Simulation summary

According to PBEsol, LaGaO3 (space group Imma, no. 74) has a mean atomic volume of 11.7 A^3/atom. As measured, LaGaO3 (Pnma) has a volume of 11.74 Å³/atom (diffraction). According to r²SCAN+rVV10, the Co(0001)/Ta-terminated tungsten carbide-type TaN(10−11) interface (remark: this method failed its lab check) has an interfacial cleavage energy of 4.49 J/m^2, a work of adhesion (capped at twice the metal surface energy) of 4.49 J/m^2 and a contact angle of 40 deg. At the r2SCAN level, Na2LiBi (space group P63/mmc, no. 194) shows a mean atomic volume of 27.1 A^3/atom. At the ensemble Monte Carlo (on r²SCAN's valleys corrected by HSE06) level, Ag2GaAlO4 (space group P-3m1, no. 164) shows an electron drift mobility in the field direction from Monte Carlo simulation of 390 cm²/Vs, a mean electron energy ⟨E⟩ (F = 300 kV/cm) of 0.371 eV, a transient electron drift velocity averaged over the initial 50 nm at 300 kV/cm of 2.41 10⁷ cm/s and an electron drift velocity at 300 kV/cm of 2.34 10⁷ cm/s. At the PBE0 level, the Al_Hf–Y_Hf center in ordered Hf0.5Zr0.5O2 (space group Pc, no. 7) (chemically ordered alloy) (remark: the host may rearrange around Al_Hf–Y_Hf(0)) shows a pairing energy for (Al_Hf–Y_Hf)^{0} from Al_Hf^{0} + Y_Hf^{0} (isolated defects minus complex) of 1.34 eV. At the r²SCAN+rVV10 level, the (10-14) surface of Na2Hf(OH)6 (space group R-3) (ending in H over OH, NaOH and O) shows an out-of-plane displacement of outer hydrogen atoms (positive away from the slab centre) of -0.25 Å. According to r2SCAN, ScAg3 (space group Pm-3n, no. 223) has an electron occupation of the 3d subshell per scandium atom of 2.0, an occupied Sc 3d band center relative to the Fermi level of -2.23 eV, an electron occupation of the 4d subshell per silver atom of 9.8 and an occupied Ag 4d band center relative to the Fermi level of -5.36 eV. According to DD-r²SCANH with spin-orbit coupling, K2SbO2(PO4) (space group Pnma) has a DD-r²SCANH E_g(min. direct) − E_g(fundamental) of 0.00 eV.